Simulation summary

LaNiIr (Imma) by r2SCAN → CIELAB lightness L* 78, CIELAB red-green coordinate a* 5, b* coordinate in CIELAB colour space 3, CIELAB chroma 6
beta-yttrium pyrosilicate (C2/m), (Si_Y + Y_Si) defect complex, charge: 0 by r2SCAN → total energy change on exchanging the positions of two nearby atoms 4.34 eV
SrMnGe2O6 (C2/c) by HSE06 → calculated energy gap 2.99 eV [measured: band gap = 3.39 eV (powder, diffuse reflectance)]
ZnGa14Sn (P4/mmm) by r2SCAN → number of electrons in occupied 3d states per Zn atom 10, occupied Zn 3d band centre relative to EF -7.57 eV, number of electrons in occupied 4s states per Ga atom 1.3, occupied Ga 4s band centre relative to EF -5.18 eV, number of electrons in occupied 4p states per Ga atom 1.8, occupied Ga 4p band centre relative to EF -4.42 eV
C12H14Cu3N16O6 (P-1) by r²SCAN+rVV10 → shear modulus G 8.5 GPa, Young's modulus of elasticity 21.9 GPa, Poisson ratio 0.28, density ρ 2.10 g/cm3, bulk modulus B 15.4 GPa, universal anisotropy factor AU 2.9
anti-Th3P4-type Pr4Bi3 by r²SCAN+rVV10 → absolute local spin moment on Pr with SOC included and 4f moments omitted 0.26 μ_B, total spin magnetization (SOC included, 4f moments excluded) 2.30 μB per formula unit
ordered Ba0.75Sr0.25O (Cmmm), substitutional N impurity at the O site (N_{O}), Wyck. 4h, x/a = 0.26, y/b = 0, z/c = 0.5 by r²SCAN with HSE06 band edges → number of unpaired spins in charge state +1 0.00, number of unpaired spins in charge state 0 1, number of unpaired spins in charge state -1 0.00
celestine (strontium sulfate) (Pnma) by LDA → volume per atom 12.1 Å³/atom [measured: volume = 12.83 Å³/atom (diffraction)]
Ti2MoP2 (P4/mbm) by HSE06 → ΔEf -1.06 eV/atom
YRh4B4(100) surface (P42/nmc), terminated by B over a half layer of Rh and YRh2B2 by r2SCAN → vertical relaxation of surface boron (negative towards the centre of the slab) -0.48 Å
Mg3Pd2Ag3 (P-62m) by PBEsol → frequency of the lowest Γ-point optical mode (negative values denote imaginary frequencies) 51.40 cm-1, phonon-induced electrical resistivity parallel to the basal plane at 300 K 4.731 uOhm cm, phonon-induced electrical resistivity in the c direction at 300 K 6.378 uOhm cm, electron-phonon coupling constant λ 0.203, electron mean free path (EMFP) at 300 K 23.36 nm
SrUCl6 (R-3) by HSE06 → calculated lowest direct bandgap 3.34 eV
In2Al3P5 (I-4m2), at 1 GPa by PBE0 (remark: without LO-TO splitting) → highest phonon wavenumber at q = 0 (without LO–TO splitting) 464 cm-1
HfNiIrAl (F-43m) by r2SCAN → mean Bader basin volume V_Bader of Hf 12.0 Å^3, mean Bader basin volume V_Bader of Ni 14.4 Å^3, mean Bader basin volume V_Bader of Ir 26.2 Å^3, mean Bader basin volume V_Bader of Al 6.7 Å^3
Al2BP3 (P3m1), at 4.5 GPa by r2SCAN → volume strain εV -4.050 %
Y6BSe3S2 (C2/m), (131) surface, ending in Y over Y4BSe3S2 by r2SCAN → average surface stress (fxx + fyy)/2 (positive in tension) 1.4 N/m
Sn4AsSe3 (I4/mmm) by r²SCAN+rVV10 → electric field gradient Vzz at As -4.51 ×10²¹ V/m², electric field gradient asymmetry η at the arsenic nucleus 0.00, magnitude of the As quadrupole coupling constant 33.9 MHz, highest ν_NQR(As) 16.9 MHz
Ba(OH)Br·2H2O (P4/nmm) by r²SCAN+rVV10 → electron mass m* in the basal (ab) plane 0.47 mₑ, electron effective mass along c 5.8 mₑ
vacancy-ordered double perovskite rubidium hexachloroplatinate(IV) (Fm-3m) by G0W0+BSE → refractive index at λ = 589 nm from the Bethe–Salpeter equation 1.841 [measured: refractive index = 1.817 (powder, at 589 nm, grain immersion in white light)]
CuAu2InO6 (C2/c) by r²SCAN+rVV10 → single-layer ionisation potential 6.81 eV, monolayer electron affinity 5.91 eV, monolayer thickness t (top to bottom atomic plane) 1.87 Å, bulk layer spacing d 3.40 Å, shortest distance between atoms in adjacent layers 2.63 Å
P21/m ZrTe3(001)/Pnma CaTiO3(010) junction by r²SCAN+rVV10 → shortest distance across the interface 3.37 Å
SmCuAl (P-62m) by r2SCAN → ratio of absorption cross-section to particle volume for a small sphere suspended in water at wavelengths of 400 to 700 nm 16 μm²/μm³, ratio of absorption cross-section to particle volume for a small sphere suspended in water at wavelengths of 700 to 1350 nm 5.2 μm²/μm³
Ba6Mg7F26 (Immm), negative charge carriers (e⁻) by r²SCAN + spin-orbit coupling → (PF/τ)_max (300 K) 3.0 ×10¹⁰ W/(m K² s), (PF/τ)_max (600 K) 8.0 ×10¹⁰ W/(m K² s), (PF/τ)_max (900 K) 13 ×10¹⁰ W/(m K² s)
SrAg2ScF8 (P-1) by r2SCAN → ΔEf -2.96 eV/atom